Simulation summary

TiMoCu4Ag2 (P-4m2) | DFT-r2SCAN | formation energy 0.41 eV/atom
Cs2CuHgF6 (I4/mmm) | DFT-r2SCAN | formation energy -2.29 eV/atom
Ca3Mg3Ga8 (Immm) | DFT-r2SCAN | formation energy -0.43 eV/atom
TiIrCoAl (F-43m) | DFT-r2SCAN | formation energy -0.91 eV/atom
EuSe2 (I4/mcm) | optB86b-vdW | formation energy -1.44 eV/atom
MgCoS2 (R3m) | DFT-r2SCAN | formation energy -1.02 eV/atom
Hf0.5Ta0.5C (Fm-3m), random alloy | DFT-r2SCAN | formation energy -0.92 eV/atom
Ti6CoGa2 (P-62m) | DFT-r2SCAN | formation energy -0.38 eV/atom
CuRhTe (Pnma) | r²SCAN+rVV10 | formation energy -0.04 eV/atom
orthorhombic BaI2 (Pnma) | DFT-PBE | formation energy -1.81 eV/atom [lab value: formation enthalpy = -602 kJ/mol (298 K)]
Mg5Pd6P (Cmmm) | DFT-r2SCAN | formation energy -0.64 eV/atom
Al4TiO8 (C2/m) | OFR2 (remark: doubtful: it includes the strain energy of another functional's geometry) | formation energy -3.09 eV/atom
PrOs4P12 (Im-3) | DFT-r2SCAN | formation energy -0.68 eV/atom
ZrTi6Sb6 (P6/mmm) | PET-MAD-S 1.6 (machine-learned potential) | formation energy -0.63 eV/atom
La3Ni4Cu2 (C2/m) | DFT-r2SCAN | formation energy -0.24 eV/atom
Mg2V2O7 (C2/m) | DFT-r2SCAN | formation energy -2.77 eV/atom [lab value: Mg2V2O7 (P-1): formation enthalpy = -2835 kJ/mol (298 K, Kubaschewski's thermochemical tables)]